Within DFT-HSE06, Zr3Ta2AlC2 in P3m1, no. 156 is found to have a mean density of states in a window of roughly ±0.2 eV centred on EF of 0.507 states/eV per atom. TiFe2Al in P4/mmm, no. 123 was studied in DFT-r2SCAN, where its mean density of states in a window of roughly ±0.2 eV centred on EF equals 0.627 states/eV per atom, its Fermi-surface average of vF equals 2.241 10⁵ m/s, its spin polarization near EF equals -85.73 %, its max. atomic spin moment ms equals 0.759 μ_B and its orbital moment of the most magnetic element equals 0.021 μ_B. Within WC, GdFe2Si2 in I4/mmm, no. 139 is found to have a mean density of states in a window of roughly ±0.2 eV centred on EF of 0.919 states/eV per atom, a spin polarization near EF of 0.64 % and a max. atomic spin moment ms of 6.952 μ_B. Ti3Co2Ga3 in P-62m was studied in DFT (LDA), where its mean density of states in a window of roughly ±0.2 eV centred on EF equals 0.502 states/eV per atom. Within vdW-DF2, AgCuS in P63/mmc is found to have a mean density of states in a window of roughly ±0.2 eV centred on EF of 0.097 states/eV per atom. CoPd7 in Fm-3m, no. 225 was studied in PBEsol+SOC, where its mean density of states in a window of roughly ±0.2 eV centred on EF equals 1.705 states/eV per atom, its max. atomic spin moment ms equals 2.111 μ_B and its magnitude of the largest atomic orbital magnetic moment equals 0.149 μ_B. SnGe3C2 in P3m1 (-1.6% biaxial strain in the (0001) plane) was studied in DFT-r2SCAN, where its mean density of states in a window of roughly ±0.2 eV centred on EF equals 0.134 states/eV per atom, its ΔE vs. the undeformed cell equals 6.449 meV per atom and its direction-averaged in-plane stress σip (positive for tension) equals -3.870 GPa. Within rev-vdW-DF2, Sr2Mn2CP2 in C2/m, no. 12 is found to have a mean density of states in a window of roughly ±0.2 eV centred on EF of 0.652 states/eV per atom. Within DFT-r2SCAN, Tl4SSe in C2/m is found to have a mean density of states in a window of roughly ±0.2 eV centred on EF of 0.057 states/eV per atom. Within TPSS, D019 MoIr3 (remark: doubtful) is found to have a mean density of states in a window of roughly ±0.2 eV centred on EF of 0.672 states/eV per atom. Within DFT (LDA), a (010) slab of NbPtSi in Pnma, no. 62 (9.5 Å thick film) is found to have a mean density of states in a window of roughly ±0.2 eV centred on EF of 0.764 states/eV per atom. Within DFT-HSE06, the (0001) surface of VSn2 in P6222 (4.9 Å film) (remark: doubtful) is found to have a mean density of states in a window of roughly ±0.2 eV centred on EF of 0.442 states/eV per atom. Experimentally, unstrained Fe3Sn (D0_19, P63/mmc) has an ordered moment of 2.27 μB (for Fe, 77 K). hexagonal Fe3Sn ((0001) biaxial strain, ε = +2.4%) was studied in SCAN, where its mean density of states in a window of roughly ±0.2 eV centred on EF equals 0.629 states/eV per atom, its spin polarization near EF equals -37.02 %, its max. atomic spin moment ms equals 2.720 μ_B, its ΔE vs. the undeformed cell equals 13.86 meV per atom and its direction-averaged in-plane stress σip (positive for tension) equals 5.070 GPa. Within WC, MoPtNi2 in Pmm2, no. 25 is found to have a mean density of states in a window of roughly ±0.2 eV centred on EF of 0.843 states/eV per atom and a Fermi-surface average of vF of 3.505 10⁵ m/s. Within DFT-HSE06, W2Co2NiRh in C2, no. 5 ((001) biaxial strain, ε = -0.8%) is found to have a mean density of states in a window of roughly ±0.2 eV centred on EF of 0.538 states/eV per atom, a ΔE vs. the undeformed cell of 2.941 meV per atom and a direction-averaged in-plane stress σip (positive for tension) of -4.836 GPa. Experiment gives NpFe2 (Fd-3m) an ordered moment of 1.35 μB (polycrystal, for Fe, neutron diffraction). Within DFT-PBEsol, NpFe2 in Fd-3m, no. 227 is found to have a mean density of states in a window of roughly ±0.2 eV centred on EF of 2.178 states/eV per atom, a spin polarization near EF of -22.01 % and a max. atomic spin moment ms of 0.415 μ_B. Within DFT-PBEsol, MnFe3Co3 in Fmm2, no. 42 (-1.2% strain applied along the [010] axis) is found to have a mean density of states in a window of roughly ±0.2 eV centred on EF of 1.224 states/eV per atom, a spin polarization near EF of -19.33 %, a max. atomic spin moment ms of 2.565 μ_B, a ΔE vs. the undeformed cell of 1.474 meV per atom and a longitudinal stress in uniaxial tension (+) or compression (−) of -3.152 GPa. Within HISS, FeCo2Ni in I-4m2, no. 119 (+1.6% (001) biaxial strain, out-of-plane dimension fixed) (remark: doubtful: the cells may be in different spin or electronic states, so their differences needn't come from the stated change) is found to have a mean density of states in a window of roughly ±0.2 eV centred on EF of 0.278 states/eV per atom, a spin polarization near EF of -29.69 % and a max. atomic spin moment ms of 3.453 μ_B. Within DFT-PBEsol, the (110) surface of V5Al4 in I4/mmm (12.2 Å film) is found to have a mean density of states in a window of roughly ±0.2 eV centred on EF of 0.735 states/eV per atom. A (110) film of Ti4AgZn (about 8 Å thick) was studied in DFT-r2SCAN, where its mean density of states in a window of roughly ±0.2 eV centred on EF equals 1.411 states/eV per atom. YbIn3 in Pm-3m, no. 221 was studied in DFT-HSE06, where its mean density of states in a window of roughly ±0.2 eV centred on EF equals 0.329 states/eV per atom and its Fermi-surface average of vF equals 11.02 10⁵ m/s. Within DFT (LDA), Fe3ZnCd2 in P4/mmm, no. 123 is found to have a mean density of states in a window of roughly ±0.2 eV centred on EF of 0.610 states/eV per atom, a spin polarization near EF of -53.46 %, a modulus of rigidity (Hill average) of 60.69 GPa, a Young's modulus (Voigt–Reuss–Hill average) of 160.7 GPa, a single-crystal elastic constant C11 of 279.2 GPa and a single-crystal elastic constant C12 of 69.32 GPa. NbMo2S2Se4 in Cm, no. 8 was studied in rVV10, where its mean density of states in a window of roughly ±0.2 eV centred on EF equals 0.427 states/eV per atom. Within DFT-r2SCAN, Hg2C in Fm-3m, no. 225 is found to have a mean density of states in a window of roughly ±0.2 eV centred on EF of 0.303 states/eV per atom and a Fermi-surface average of vF of 4.888 10⁵ m/s. Within OFR2, GaAlNAs in P2221, no. 17 ((010) biaxial strain, ε = +1%) (remark: doubtful: the average over energy may be far from the value at the Fermi level itself, and can even change the other way) is found to have a mean density of states in a window of roughly ±0.2 eV centred on EF of 0.165 states/eV per atom. MnPd3Ni4 in Immm, no. 71 (constrained to the MnPd3Cu4 lattice) was studied in DFT-r2SCAN, where its mean density of states in a window of roughly ±0.2 eV centred on EF equals 0.868 states/eV per atom, its spin polarization near EF equals -75.42 % and its max. atomic spin moment ms equals 4.082 μ_B. Within r²SCAN+rVV10, Co4AlIn2Ge in Pmmm, no. 47 (+4.5% (001) biaxial strain, out-of-plane dimension fixed) is found to have a mean density of states in a window of roughly ±0.2 eV centred on EF of 0.524 states/eV per atom, a spin polarization near EF of -22.67 %, a max. atomic spin moment ms of 1.101 μ_B, a ΔE vs. the undeformed cell of 53.00 meV per atom and a direction-averaged in-plane stress σip (positive for tension) of 12.44 GPa. D022 TiAl3 in I4/mmm was studied in DFT (LDA), where its mean density of states in a window of roughly ±0.2 eV centred on EF equals 0.423 states/eV per atom and its Fermi-surface average of vF equals 4.697 10⁵ m/s. Within WC, PdCu4 in Immm is found to have a mean density of states in a window of roughly ±0.2 eV centred on EF of 0.325 states/eV per atom. Within DFT-PBEsol, NbTiMoCo in P4mm, no. 99 is found to have a mean density of states in a window of roughly ±0.2 eV centred on EF of 0.841 states/eV per atom and a Fermi-surface average of vF of 2.473 10⁵ m/s. Within DFT-r2SCAN, rock salt indium monophosphide in Fm-3m, no. 225 ((110) biaxial strain, ε = +1%) is found to have a mean density of states in a window of roughly ±0.2 eV centred on EF of 0.511 states/eV per atom, a Fermi-surface average of vF of 6.962 10⁵ m/s, a ΔE vs. the undeformed cell of 2.119 meV per atom and a direction-averaged in-plane stress σip (positive for tension) of 1.577 GPa. B19 TiPd was studied in DFT (LDA), where its mean density of states in a window of roughly ±0.2 eV centred on EF equals 1.196 states/eV per atom and its Fermi-surface average of vF equals 2.911 10⁵ m/s.